Formula, Space group, Case, Theory, Remark, Result, lab value
orthorhombic CsKPtP2, Cmcm, -, r2SCAN+rVV10, -, density 5.15 g/cm^3; energy relative to the most stable decomposition products -12 meV per atom; cohesion energy 3.67 eV/atom, -
tetragonal BaSrFe2O6, P4/mmm, -, r2SCAN+U, -, maximum magnetic moment on an individual atom 3.52 μ_B; magnetization 0.78 T; unsigned degree of spin polarisation at E_F 77 %; FM stabilisation energy against the most favourable competing order 19.6 meV per magnetic atom, -
antiperovskite Sc3SnC, -, -, GGA-PBEsol, -, ω_log 28.6 meV; λ⟨ω²⟩ 208 meV², -
cubic scandium tribromide, Pm-3m, -, GGA-PBEsol, doubtful, hole effective mass m_h* harmonically averaged over directions 1.259 m₀, -
cubic SiAsH, P2_13, -, r2SCAN+rVV10, -, density 3.39 g/cm^3; energy relative to the most stable decomposition products 54 meV per atom; cohesion energy 3.43 eV/atom, -
wurtzite indium(III) nitride, -, -, GFN1-xTB (tight binding), -, volume per atom 17.4 Å³/atom, volume = 15.39 Å³/atom (diffraction)
monoclinic Na2Cu4S3, C2/m, -, r²SCAN, -, density 4.48 g/cm^3; energy relative to the most stable decomposition products 16 meV per atom; cohesion energy 3.58 eV/atom, "density = 4.45 g/cm³ (Ag4K2S3 type, single crystal, directly measured density)"
cubic LiZrRhPb, F-43m, "temperature: 300, doping: 20", r2SCAN with spin-orbit coupling, -, n-type conductivity mass at 300 K and a doping level of 10²⁰ cm⁻³ 2.42 m₀; power factor S²σ at optimal electron doping at 300 K for a relaxation time of 10 fs 23.5 μW/(cm K²); maximum n-type power factor along the best axis at 300 K (τ = 10 fs) 23.5 μW/(cm K²); p-type conductivity mass at 300 K and a doping level of 10²⁰ cm⁻³ 0.98 m₀; power factor S²σ at optimal hole doping at 300 K for a relaxation time of 10 fs 60.0 μW/(cm K²); maximum p-type power factor along the best axis at 300 K (τ = 10 fs) 60.0 μW/(cm K²), -
tetragonal Al2AsP, P-4m2, -, revPBE+D3(BJ), -, volume per atom 21.3 Å³/atom, -
tetragonal LaZrSn, I4/mmm, -, GGA-PBE, -, volume per atom 29.0 Å³/atom, -
tetragonal RbIn4Br5, P4/mmm, -, r2SCAN+rVV10, -, conduction-band density of states effective mass 0.31 m₀; electron effective mass in the lightest direction 0.29 m₀; m*_e along the heaviest axis 0.38 m₀; splitting between the lowest and next conduction bands at the conduction band minimum 1.24 eV; hole DOS mass 1.00 m₀; hole effective mass in the lightest direction 0.41 m₀, -
sphalerite zinc(II) selenide, -, -, SevenNet-l3i5 (machine-learned potential), -, volume per atom 23.6 Å³/atom, volume = 22.55 Å³/atom (diffraction)
VMnRu2, Fm-3m, -, r²SCAN, -, maximum magnetic moment on an individual atom 3.56 μ_B; magnetization 0.88 T; unsigned degree of spin polarisation at E_F 84 %; FM stabilisation energy against the most favourable competing order 20 meV per magnetic atom, -
orthorhombic BaAlH3, Cmcm, -, r²SCAN, -, density 3.25 g/cm^3; energy relative to the most stable decomposition products 74 meV per atom; cohesion energy 2.95 eV/atom, -
L21 Ni2VAl, -, -, r²SCAN, -, total magnetic moment per atom 0.00 Bohr magnetons per atom, -
cubic NbW3, Fm-3m, -, PET-OMAD-S (machine-learned potential), -, Hill-averaged shear modulus G_H 98.28 GPa; Hill-averaged Young's modulus 261.6 GPa; highest zone-center phonon frequency of the computed cell 231.9 cm^-1; mixing energy relative to Nb and W in the Im-3m structure -41.36 meV per atom; ν_VRH 0.331; polycrystalline longitudinal elastic wave velocity v_l 4.835 km/s, -